Computed values

CoNiIr (P3m1) was studied in PBEsol+DMFT, where its maximum long-time d-shell magnetic moment in the paramagnetic phase equals 0.725 Bohr magnetons, its highest instantaneous on-site magnetic moment of the d electrons equals 1.611 Bohr magnetons and its quasiparticle mass enhancement 1/Z equals 1.858. Within DFT (r2SCAN), the MnIr4(121) surface (I4/m) (outermost layer MnIr4, subsurface MnIr4) is found to have a directionally averaged tensile surface stress of 3.5 N/m. Within DFT (r2SCAN), the Mg4Al6O12S(310) surface (I-43m) (remark: may be polar) is found to have a surface energy γ of 2.11 J m⁻². The V_O defect in Ca5(BO3)3F (Cm) (4b (0.43, 0.23, 0.24)) was studied in hybrid DFT (HSE06) (remark: further charges may be stable), where its double donor level (2+/+) above E_v equals 3.07 eV, its double donor level (2+/+) below E_c equals 2.97 eV, its donor level (+/0) above E_v equals 3.43 eV and its donor level (+/0) below E_c equals 2.61 eV. The S_O defect in CsOH (Pnma) was studied in r²SCAN with HSE06 band edges (remark: further charges may be stable), where its full width at half maximum of the emission band at 300 K for electron capture at charge +2 equals 0.94 eV. The O_i defect in P4ON6 (Pnnm) was studied in r²SCAN with HSE06 band edges, where its number of unpaired spins in charge state +1 equals 1, its number of unpaired spins in charge state 0 equals 0.00 and its number of unpaired spins in charge state -2 equals 0.00. The (100) surface of Zn2AlNO2 (Cmc21) (14.2 Å film) was studied in WC, where its surface ionization potential (IP) equals 5.62 eV. Within DFT (r2SCAN), IrAl5 (I4/mcm) is found to have a Fermi-level DOS projected onto Ir 5d orbitals (per eV per Ir atom) of 0.12 and a Fermi-level DOS projected onto Al 3p orbitals (per eV per Al atom) of 0.19. Within DFT (PBEsol), LuZr3Al8 (P3m1) is found to have a lowest optical-branch frequency at the BZ center (negative for an imaginary mode) of 109.9 cm^-1, a basal-plane ρ_e-ph at 300 K of 32.68 μΩ-cm, a phonon-limited resistivity along the c axis at 300 K of 36.31 μΩ-cm, a λ_e-ph of 0.166 and an electron mean free path (EMFP) at 300 K of 8.553 nm. ordered Hf0.2Zr0.8N (I4/m) was studied in DFT (r2SCAN), where its ε_1 at 633 nm equals -15 and its optical dielectric constant (imaginary part, 633 nm) equals 1.6. Within r²SCAN+rVV10, amorphous Zr60Y40 oxide (remark: a learned potential made the glass; this method failed its lab check; its conductivities tend to be low) is found to have a vibrational thermal conductivity at 600 K in the Allen–Feldman model of 1.13 W/mK. The Al_Zn defect in CuZn2InSe4 (I-42m) was studied in DD-RSH-CAM, where its donor level (+/0) above E_v equals 1.99 eV and its donor level (+/0) below E_c equals 0.01 eV. Li2IrCuH6 (P-3m1) was studied in DFT (r2SCAN), where its electron density-of-states effective mass equals 1.2 m_e, its conduction-band effective DOS at 300 K equals 3.1e+19 cm^-3, its energy of the next conduction band above the lowest one equals 2.02 eV, its m_h* equals 1.1 m_e, its m_dh* equals 1.8 m_e and its effective density of states for holes at T = 300 K equals 6.2e+19 cm^-3. wolframite InTaO4 (P2/c) (+0.5% biaxial strain in the (001) plane) was studied in DFT (PBEsol) (remark: without LO-TO splitting), where its highest optical phonon frequency at Γ equals 795 cm^-1. As measured, unstrained InTaO4 (P2/c) has a highest zone-centre phonon of 829 cm⁻¹ (powder, Raman scattering). alpha-V2O5 (Pmmn) (at 300 K) was studied in r²SCAN+rVV10, where its a-axis phonon thermal conductivity κ_ph equals 11 W/mK, its κ_ph ∥ b equals 5.8 W/mK and its lattice thermal conductivity κ_l in the c direction equals 3.8 W/mK. In experiments on it, the thermal conductivity is 4.4 W/(m K) (298 K). Pt2Cu3 (R-3m) was studied in hybrid DFT (HSE06), where its atomic volume equals 13.5 Å3/atom. Within DFT (r2SCAN), the Mg5Cu(10-10) surface (P-62m) (film 9.2 angstroms in thickness) is found to have a work function Φ of 3.52 eV. Within DFT (r2SCAN), SrBiCuOSe2 (P21/m) (at 300 kelvin) is found to have a 100 × F_cubic/F_harmonic at classical thermal displacements of 22, a percentage contribution of four-phonon processes to the scattering of heat-carrying phonons of 23 and a percentage of lattice thermal conductivity from wave-like tunnelling of 17. Within hybrid DFT (HSE06), MgAs2Se4 (R-3m) is found to have a calculated lowest direct bandgap of 1.20 eV and a calculated SOC-corrected band gap of 1.11 eV. cubic LaP(100) grown on cubic InSb(100) was studied in r²SCAN+rVV10, where its work of separation equals 0.68 J m⁻², its minimum interfacial distance equals 2.64 angstrom and its interfacial dipole energy equals -0.85 eV. Within DFT (r2SCAN), Fe2Pd9Ag (P4/mmm) (remark: metallic, and in good metals electrons carry most of the heat) is found to have a bulk modulus divided by modulus of rigidity of 2.99, a speed of longitudinal sound waves of 4.78 km/s, a transverse wave speed c_T of 2.30 km/s, an average elastic wave velocity v_m of 2.59 km/s, a Debye temperature (Θ_D) of 314 K and a minimum phonon thermal conductivity of 0.87 W/mK. Ca3AlN3 (Cmce) (at 600 K) was studied in DFT (r2SCAN), where its 50% quantile of the κ_L-weighted phonon frequency distribution for a 100 nm grain size equals 84 cm^-1 and its 90% quantile of the κ_L-weighted phonon frequency distribution for a 100 nm grain size equals 257 cm^-1. Within DFT (r2SCAN), Pd4Au3 (Immm) is found to have a CIELAB lightness L* of 82, a colour parameter a* of 1, a CIELAB yellow-blue coordinate b* of 5 and a C* value in CIELAB color space of 5. The Ti_Ta defect in cubic double perovskite Ba2ScTaO6 was studied in hybrid DFT (HSE06), where its transition level (+/-) above E_v equals 0.77 eV, its transition level (+/-) below E_c equals 3.89 eV, its double acceptor level (-/2-) above E_v equals 4.58 eV and its double acceptor level (-/2-) below E_c equals 0.08 eV.